crystal & space group & system & theory & remark & result & expt. \\
\hline
Ba-Ag-Au compound Ba6AgAu & R-3 & - & r²SCAN & - & volume 55 Å³ per atom & - \\
zinc-blende MgTe & - & - & r²SCAN & - & E_f -1.1 eV per atom & MgTe (phase not stated): formation enthalpy = -50 kcal/mol (298 K) \\
ordered Hf0.75Ti0.25 & P63/mmc & - & r²SCAN & - & Fermi-level density of states 0.70 per eV per atom & - \\
Sr-Mg-Ir compound SrMg8Ir4 & I4/mmm & - & r²SCAN & - & NN Mg–Ir separation 2.72 angstrom; NN Sr–Mg separation 3.07 angstrom & - \\
Co-Rh-Sn compound CoRhSn4 & C2/c & Sn-119 Mossbauer data & r²SCAN & - & average isomer shift relative to CaSnO3 or SnO2 2.22 mm/s & - \\
quadruple perovskite SmCu3Fe4O12(100) surface & - & - & r2SCAN+U & - & E_surf 1.3 J m⁻² & - \\
barium gallium oxide (BaGa2O4) & Cmc21 & valence-band holes & HSE06 + spin-orbit coupling & The holes are so heavy that they may hop rather than move in bands, which the calculation assumes & Seebeck coefficient S at T = 600 K and doping concentration 1e+18 cm⁻³ 838 μV K⁻¹; Seebeck coefficient S at T = 600 K and doping concentration 1e+19 cm⁻³ 639 μV K⁻¹; Seebeck coefficient S at T = 600 K and doping concentration 1e+20 cm⁻³ 441 μV K⁻¹; Seebeck coefficient S at T = 600 K and doping concentration 1e+21 cm⁻³ 242 μV K⁻¹ & - \\
Mg-Ag-Al compound MgAg4Al & Amm2 & - & r²SCAN & - & ⟨V_Bader⟩(Mg) 6.0 Å3; ⟨V_Bader⟩(Ag) 20.7 Å3; ⟨V_Bader⟩(Al) 13.4 Å3 & - \\
Pd-Sn compound Pd5Sn7 & C2 & - & r²SCAN & - & Fermi-level density of states 0.33 per eV per atom & - \\
C16H21NOTi & P-1 & - & r2SCAN+rVV10 & - & principal component of the electric field gradient at the nitrogen site 6.16 ×10²¹ V/m²; asymmetry parameter of the electric field gradient at N 0.37; N quadrupolar coupling constant CQ (absolute value) 3.04 MHz; position of the highest-frequency peak in the nitrogen NQR spectrum 2.56 MHz; principal component of the electric field gradient at the titanium site 6.86 ×10²¹ V/m²; asymmetry parameter of the electric field gradient at Ti 0.30 & - \\
magnesium zinc tin oxide (MgZnSnO4) & Imma & free carriers (electrons) & HSE06 + spin-orbit coupling & - & Seebeck coefficient S at T = 300 K and doping concentration 1e+18 cm⁻³ -334 μV K⁻¹; Seebeck coefficient S at T = 300 K and doping concentration 1e+19 cm⁻³ -152 μV K⁻¹; Seebeck coefficient S at T = 300 K and doping concentration 1e+20 cm⁻³ -42 μV K⁻¹ & - \\
hexagonal LaBr3 & - & on the r2SCAN+rVV10 structure & mTASK & - & calculated Eg 4.3 eV & optical gap = 5.4 eV (10 K, synchrotron luminescence excitation spectra) \\
bismuth titanium sulfide (BiTi4S8) & F-43m & - & HSE06 & - & calculated Eg 0.9 eV & - \\
SrV2O(PO4)2 & Pnma & (001) surface, ending in O over O and VO2P & r2SCAN+U & - & E_surf 1.0 J m⁻² & - \\
ZnFe2(PO4)2 & C2/c & - & HSE06 & - & calculated Eg 3.3 eV & - \\
C3H6N8O3 & P21/c & - & r2SCAN+rVV10 shifted to the HSE06 gap & - & 589 nm refractive index for polarization 7° off the c-axis 1.51; refractive index nearly perpendicular to (100) at a wavelength of 589 nm 1.96; index of refraction for b-polarized light (589 nm) 2.04 & - \\